Simulation summary

Task: estimate the r2SCAN+rVV10 shifted to the HSE06 gap result for orthorhombic GeSe₂ [No. 43].
Answer: long-wavelength index of refraction 2.52, high-frequency dielectric constant 6.37, index of refraction at 589 nm 2.76, Δn (long-wavelength limit) 0.078, refractive-index anisotropy at 589 nm 0.117 and lowest photon energy with direct absorption coefficient α_dir ≥ 1 μm⁻¹ 2.55 eV
In experiments on GeSe2 (phase not stated), the refractive index is 2.65 (at 589 nm, least principal value).

Task: estimate the r²SCAN result for tetragonal Ba₄AuIn₂ [No. 139].
Answer: net spin magnetisation including spin-orbit coupling 0.60 μB per formula unit

Q: What does r²SCAN give for orthorhombic Sr₃Mg₉Ag₂ [No. 71]?
A: The Sr 4d contribution to N(EF) in states per eV per Sr atom is 0.99 and the Ag 4d contribution to N(EF) in states per eV per Ag atom is 0.029.

Task: estimate the r²SCAN result for hexagonal Sr₃GaN₃ [No. 176].
Answer: ΔE_hull 0.0 meV atom⁻¹, cohesive energy Ec 4.03 eV atom⁻¹ and ρ_calc 4.64 g cm⁻³
In the lab, it shows a density of 4.616 g/cm³ (hexagonal, 235 K, X-ray density).

Q: What does a learned potential give for melt-quenched amorphous Te-Se-Si-As (21.8 at.% Se, 10 at.% Si and 6 at.% As, balance Te)?
A: The volumetric mass density is 4.951 g cm⁻³, the number density is 28.706 atoms/nm³ and the mean coordination number ⟨r⟩ is 2.443.

Task: estimate the evGW0@r2SCAN result for monoclinic ordered GeSe₀.₂₅Te₀.₇₅ [No. 6] (+0.8% uniaxial strain parallel to [100]).
Answer: theoretical direct gap Eg,dir 0.421 eV

Q: What does r²SCAN give for tetragonal La₂MoO₆ [No. 142]?
A: The ρ_calc is 5.78 g cm⁻³, the formation energy ΔEcp relative to the most competing phases is -56 meV atom⁻¹ and the cohesive energy Ec is 6.57 eV atom⁻¹.

Q: What does r²SCAN give for tetragonal AgPd₂Sn [No. 99]?
A: The formation energy is -0.19 eV atom⁻¹.

Q: What does r2SCAN+rVV10 shifted to the HSE06 gap give for monoclinic LaAc₅P₆ [No. 12]?
A: The theoretical onset energy in excess of the band gap Eg is 0.20 eV, the lowest photon energy with direct absorption coefficient α_dir ≥ 10 μm⁻¹ is 0.92 eV, the direct-transition absorption coefficient α(589 nm) is 22 per μm and the maximum theoretical PV efficiency for a 0.5-micrometer-thick absorber (direct absorption only) is 12.2 %.

Task: estimate the BSE on r2SCAN result for RhPSe [P213].
Answer: phosphorus K-edge XANES linear dichroic signal 0.00 Mb and Bethe-Salpeter exciton binding energy Eb of the first P 1s absorption peak -0.3 eV

Q: What does r²SCAN give for InAlAs₂(110) contacted by RuAl?
A: The interfacial energy per unit area (γ_int) is 1.08 J/m².

Task: estimate the PBEsol+DMFT at 600 K with a fixed double counting result for rhombohedral MnBe₃ [No. 166].
Answer: relative DMFT spectral weight of the magnetic ions at the poorer gap edge (taken as 0 for no gap or a gap set by a wide band) 0.00 % and mean persistent Mn moment (DMFT) 1.78 μB

Task: estimate the r2SCAN+rVV10 result for CrRuO5 [P21/c].
Answer: largest local moment 0.89 μB, saturation magnetization 0.00 T and unsigned degree of spin polarisation at EF 0.00 %

Q: What does r²SCAN give for tetragonal AlOF [No. 92]?
A: The formation energy is -3.50 eV atom⁻¹.

Q: What does r²SCAN give for a neutral Ru vacancy (site 1 of 4) in Nb3Ru7Ir2 [P-4m2] (48-atom cell, from the pure elements)?
A: The E_form is 2.42 eV.

Q: What does r²SCAN give for KAl(SeO4)2 [P-3]?
A: The dNN(Se–O) is 1.61 Å, the dNN(Al–O) is 1.89 Å and the dNN(K–O) is 2.94 Å.

Task: estimate the r²SCAN result for tetragonal Y₂Rh₄Zn₂B [No. 139].
Answer: yttrium 4d occupation number per atom 2.1, yttrium 4d band centre (filled states only, Fermi level at zero) -3.18 eV, rhodium 4d occupation number per atom 8.4, rhodium 4d band centre (filled states only, Fermi level at zero) -2.84 eV, zinc 3d occupation number per atom 9.9 and zinc 3d band centre (filled states only, Fermi level at zero) -7.70 eV

Task: estimate the HSE result for hexagonal ZrW₂C [No. 194].
Answer: theoretical band-gap energy 0.00 eV

Task: estimate the r²SCAN result for tetragonal CeTa₂O₆ [No. 123].
Answer: formation energy -3.26 eV atom⁻¹

Q: What does r2SCAN+U+rVV10 give for monoclinic KCoScCl₆ [No. 5]?
A: The ΔE_hull is 13 meV atom⁻¹ and the ρ_calc is 2.47 g cm⁻³.

Task: estimate the r2SCAN+U result for rhombohedral Na₃NpCl₆ [No. 148].
Answer: magnetic moment 0.40 μ_B/atom

Q: What does r²SCAN give for rhombohedral BaPtAl₂ [No. 166]?
A: The plasma frequency ωp is 4.50 eV, the root-mean-square Fermi velocity is 5.97 ×10⁵ m/s, the ρλ is 16.5 ×10⁻¹⁶ Ω m², the smallest principal plasma frequency is 2.43 eV, the largest principal plasma frequency is 5.24 eV and the resistivity scaling figure of merit ρλ for the best axis is 13.0 ×10⁻¹⁶ Ω m².

Task: estimate the r2SCAN+U result for Cu2AlF6 [Pnnm].
Answer: magnetic moment 0.11 μ_B/atom

Q: What does r²SCAN give for monoclinic Pd₆AgZn [No. 12]?
A: The colour parameter L* is 83, the a* value is 0.00, the yellowness (b*) is 5 and the metric chroma C*ab is 5.

Task: estimate the r2SCAN+rVV10 result for amorphous Sb26Ge20Se54 (remark: a learned potential made the glass).
Answer: high-frequency dielectric constant 10.8 and static dielectric constant 25.4

Task: estimate the r²SCAN result for KSCN [Pbcm].
Answer: V/N 21.0 A^3/atom
Measurements on it find a volume of 20.93 Å³/atom (diffraction).

Q: What does r2SCAN+rVV10 give for hexagonal NaCaLuH₆ [No. 174]?
A: The hole effective mass (harmonic mean over directions) is 1.556 m_e.

Task: estimate the r2SCAN+rVV10 result for an orthorhombic Rb₂HgCd₂Te₄(011) slab [No. 23].
Answer: surface energy 0.28 J/m²

Q: What does r²SCAN give for monoclinic La₃Sc₂S₇ [No. 8]?
A: The formation energy is -2.39 eV atom⁻¹.

Q: What does r²SCAN give for rhombohedral ordered In₀.₆Al₀.₄P₀.₄Sb₀.₆ [No. 160] (+3% (0001) biaxial strain)?
A: The lowest zone-center optical phonon frequency (negative if imaginary) is 32.14 cm^-1.

Q: What does r2SCAN+rVV10 give for monoclinic K₂PaCl₄F₂ [No. 12]?
A: The ΔE_hull is 31 meV atom⁻¹, the cohesive energy Ec is 4.55 eV atom⁻¹, the ρ_calc is 3.62 g cm⁻³ and the formation energy with SOC is -2.804 eV atom⁻¹.

Task: estimate the r2SCAN+rVV10 result for rhombohedral AsTe₃ [No. 166] (remark: metallic, and in good metals electrons carry most of the heat).
Answer: bulk modulus divided by modulus of rigidity 5.16, longitudinal wave velocity 3.42 km s⁻¹, transverse sound velocity 1.34 km s⁻¹, Debye sound velocity vD 1.52 km s⁻¹, T_Debye 149 K and κ_min 0.37 W m⁻¹ K⁻¹